Simulation summary

When silica sodalite (SiO2) [Im-3m] is calculated with r2SCAN, the mean atomic volume is 20 Å³ per atom. When SiO2 (P3221) is measured, the volume is 12.57 Å³/atom (diffraction).